Computed values

compound, symmetry, experimental value, method, calculated band gap [eV]
Co2Cu3Al3, "Pmmm, orthorhombic", -, PBEsol+DMFT, 0.00
wurtzite AlAs, -, AlAs (F-43m): band gap = 2.16 eV, HSE06, 2.39
Sr2PtSb2, C2/m, -, HSE06, 0.00
FePd6Zn5, "C2/m, monoclinic", -, r2SCAN, 0.00
ordered Ga0.25Al0.75N, "Pmn2_1, orthorhombic", "Ga0.25Al0.75N (alloy, P63mc): band gap = 5.2 eV (film, doped, 295 K, photoluminescence)", an optimally tuned hybrid with spin-orbit coupling, 5.70
BaAgAsS3, "P2_13, cubic", -, HSE06, 3.51
BeZn8In7P8S8, "R3m, rhombohedral", -, B3LYP, 0.00
ordered AuInSe1.5S0.5, "C2, monoclinic", -, HSE06, 2.04